DFT results

PET-OMat, harmonic (on a structure that the potential relaxed and DFT didn't) gives Na2CoH5 in P4/mmm a ratio of the lowest phonon gap's upper edge to its lower (1 if there is no gap) by a learned potential of 1.04, a zero-point energy by a learned potential of 127.7 meV per atom, a vibrational entropy at 298 K by a learned potential of 128.0 J/(mol K) and a harmonic heat capacity at 298 K by a learned potential of 111.2 J/(mol K). DFT (PBEsol) predicts that cubic perovskite caesium calcium fluoride (CsCaF3) in Pm-3m has a lowest optical phonon at the zone centre (negative if imaginary) of 84.26 cm⁻¹, a mean linear thermal expansion coefficient at 300 K of 17.12 10⁻⁶/K, a mean Grüneisen parameter at 300 K of 1.306, a heat capacity at constant pressure at 300 K of 116.85 J/(mol K) and an entropy at 298.15 K of 170.35 J/(mol K). PET-OMAD-S (machine-learned potential) predicts that α-elemental tin (Sn) in Fd-3m has a mean linear thermal expansion coefficient at 300 K of 4.914 10⁻⁶/K, a mean Grüneisen parameter at 300 K of 0.534, a heat capacity at constant pressure at 300 K of 24.22 J/(mol K) and an entropy at 298.15 K of 45.04 J/(mol K). As measured, it has a linear thermal expansion coefficient of 5.3 10⁻⁶/K (α), a heat capacity of 26 J/(mol K) (grey, 298 K) and a standard entropy of 44.1 J/(mol K) (298.15 K, evaluated compilation). As measured, Sn (I41/amd) has a Grüneisen parameter of 2.11 (293 K). PET-OMAD-S (machine-learned potential) gives NaAlSi in P4/nmm (at 2 GPa) an entropy at 298.15 K of 81.24 J/(mol K). PET-OMAD-S (machine-learned potential) gives L21 ZrNi2In a lowest optical phonon at the zone centre (negative if imaginary) of 109.4 cm⁻¹, a mean linear thermal expansion coefficient at 300 K of 13.55 10⁻⁶/K, a mean Grüneisen parameter at 300 K of 2.226, a heat capacity at constant pressure at 300 K of 98.28 J/(mol K) and an entropy at 298.15 K of 147.76 J/(mol K). DFT-LDA gives Pb4SeS3 in Pm-3m a mean linear thermal expansion coefficient at 300 K of 19.04 10⁻⁶/K, a mean Grüneisen parameter at 300 K of 2.313, a heat capacity at constant pressure at 300 K of 201.68 J/(mol K) and an entropy at 298.15 K of 365.68 J/(mol K). DFT (PBEsol) predicts that Heusler LiNi2Sn has a lowest optical phonon at the zone centre (negative if imaginary) of 154.5 cm⁻¹, a mean linear thermal expansion coefficient at 300 K of 13.43 10⁻⁶/K, a mean Grüneisen parameter at 300 K of 1.727, a heat capacity at constant pressure at 300 K of 93.16 J/(mol K) and an entropy at 298.15 K of 121.16 J/(mol K). DFT (PBEsol) predicts that rock-salt ZrN in Fm-3m has a mean linear thermal expansion coefficient at 300 K of 6.108 10⁻⁶/K, a mean Grüneisen parameter at 300 K of 1.778, a heat capacity at constant pressure at 300 K of 39.92 J/(mol K) and an entropy at 298.15 K of 37.44 J/(mol K). In the lab, it shows a linear thermal expansion coefficient of 7.2 10⁻⁶/K (mean), a heat capacity of 40.56 J/(mol K) (300 K) and a standard entropy of 9.29 cal/(mol K) (298 K, S298 - S0, without zero-point entropy). DFT (PBEsol) gives B3 zinc monoxide (ZnO) (at a pressure of 3 GPa) a mean Grüneisen parameter at 300 K of 0.336, a heat capacity at constant pressure at 300 K of 39.72 J/(mol K) and an entropy at 298.15 K of 44.96 J/(mol K). Measurements on ZnO (P63mc) at ambient pressure find a Grüneisen parameter of 0.64 (298 K). Measurements on ZnO (wurtzite, P63mc) at ambient pressure find a heat capacity of 40.2 J/(mol K) (298 K). Measurements on ZnO (zincite, P63mc) at ambient pressure find a standard entropy of 43.64 J/(mol K) (298 K). a learned potential, harmonic, on a structure that the potential relaxed and DFT didn't predicts that LiCu2P2 in I4/mmm (element: Li) has a ratio of the lowest phonon gap's upper edge to its lower (1 if there is no gap) by a learned potential of 1.27, a zero-point energy by a learned potential of 39.1 meV per atom, a vibrational entropy at 298 K by a learned potential of 147.0 J/(mol K), a mean frequency of Li's vibrations by a learned potential of 179 cm⁻¹ and a root-mean-square displacement of Li along one axis at 298 K by a learned potential of 0.191 Å. PET-OMAD-S (machine-learned potential) gives BN in F-43m a mean linear thermal expansion coefficient at 300 K of 1.798 10⁻⁶/K, a mean Grüneisen parameter at 300 K of 0.812, a heat capacity at constant pressure at 300 K of 17.082 J/(mol K) and an entropy at 298.15 K of 7.310 J/(mol K). When it is measured, the linear thermal expansion coefficient is 1.2 10⁻⁶/K (zinc blende, 300 K) and the heat capacity is 14.9 J/(mol K) (zincblende, 300 K). When BN (phase not stated) is measured, the standard entropy is 14.79 J/(mol K) (298 K). a learned potential, quasi-harmonic to first order, at constant pressure, on a structure that the potential relaxed and DFT didn't gives Pd5Ga3 in Cmmm a heat capacity at constant pressure at 300 K by a learned potential of 197.6 J/(mol K).